r2SCAN run on NbOF in R3̄ finished: cell volume per atom = 12.9 Å^3/atom
r2SCAN run on Cs₂KIrO₆ in Fm3̄m finished: cell volume per atom = 18.3 Å^3/atom
r2SCAN run on CoPtNi4 in Pm finished: cell volume per atom = 11.6 Å^3/atom
GAM run on Ga5As2Sb3 in I-4m2, +1.6% uniaxial strain along [110] finished: cell volume per atom = 29.0 Å^3/atom
r2SCAN run on Mg3Hf2ZrIr3Al3 in Imm2 finished: cell volume per atom = 16.4 Å^3/atom
r2SCAN run on Pu₂Ti₂O₇ in C2/m finished: cell volume per atom = 15.8 Å^3/atom
r2SCAN run on In₂Ti₂Ta₂N₃ in R3̄m finished: cell volume per atom = 13.6 Å^3/atom
r2SCAN run on B1 SrS finished: cell volume per atom = 27.6 Å^3/atom; vs observed: volume = 27.26 Å³/atom (diffraction)
r2SCAN run on BaRuZnP in P4/nmm finished: cell volume per atom = 23.9 Å^3/atom
HISS+SOC run on K₂SnHfSe₄ in P2/m finished: cell volume per atom = 28.2 Å^3/atom
PBEsol run on V₁₂Cu₃Ni in I4/mmm finished: cell volume per atom = 12.5 Å^3/atom
HSE06 run on GeO₂ in P1 finished: cell volume per atom = 19.8 Å^3/atom; vs observed: GeO2 (P42/mnm): volume = 9.21 Å³/atom (diffraction)